Simulation summary

Experiment gives Ag3In (Pm-3m) a volume of 17.79 Å³/atom (diffraction). We ran r2SCAN meta-GGA on Ag3In [C2/m] and found that its atomic volume is 18.4 Å^3/atom.